DFT results

| compound | space group | system | theory | result | experiment |
|---|---|---|---|---|---|
| MoW2 | I4/mmm | - | PBE | lowest optical phonon at the zone centre (negative if imaginary) 145.1 cm⁻¹ | - |
| Co9Y2Li3O18 | C2/m | - | r2SCAN | electronic permittivity 6.01; lowest optical vibration at Γ 71 cm⁻¹; highest vibration at Γ, with the longitudinal shift 688 cm⁻¹ | - |
| Ge grown at 900 °C and doped with Ga to 10^19.9 cm⁻³ | - | - | r²SCAN | log10 of the holes per cm³ 19.90; supersaturation -0.758 eV | - |
| SnPdScLi | F-43m | - | r²SCAN+rVV10 | net moment 0.00 μB per atom | - |
| Sb2Se2Te | R3m | two-dimensional crystal, 2 layers | SevenNet-0+D3(BJ) (machine-learned potential) | cleavage energy 0.42 J/m² | - |
| cubic ReO3 | - | at 5 GPa | SevenNet-0 (machine-learned potential) | lowest optical phonon at the zone centre (negative if imaginary) 115.1 cm⁻¹ | - |
| AgKO | Ibam | - | r²SCAN+rVV10 | net moment 0.00 μB per atom | - |
| K2GeO6H6 | R-3 | - | the Bethe-Salpeter equation (on r²SCAN's bands, from G0W0's gap) | computed photon energy of the first bright exciton (counted from G0W0's gap) 7.03 eV | - |
| V2KO4 | Pmmn | - | r²SCANh | net moment 0.43 μB per atom | - |
| ZnS | P3m1 | - | r2SCAN | electronic permittivity 5.42; lowest optical vibration at Γ 14 cm⁻¹; highest vibration at Γ, with the longitudinal shift 343 cm⁻¹ | ZnS (cubic, F-43m): electronic permittivity = 5.13 |
| MgZnSe2 | Cm | - | PBE+D3 | volume 24.9 Å³ per atom | - |
| Ru2Ho3Ge3 | Cmcm | - | r²SCAN+rVV10 | volume 19.4 Å³ per atom | - |
| SrRbCl3 | Pnma | - | r²SCAN+rVV10 | volume 32.6 Å³ per atom | - |
| Bi2Pb2Sr | R-3m | - | r²SCAN with spin-orbit coupling | inversion energy by r2SCAN (negative if inverted) -0.85 eV | - |
| FeO | C2/c | - | r²SCAN+U | largest atomic moment 3.35 μB; magnetisation 0.00 T; lead of parallel spins over the best other order -60 meV per magnetic atom | FeO (Fm-3m): ordered moment = 4.03 μB (for Fe, for the composition Fe₀.₉₉O, at 8 K, by neutron diffraction, on a powder) |
| PbCo2P2O10H2 | C2/m | - | r²SCAN+U | density 5.36 g/cm³ | - |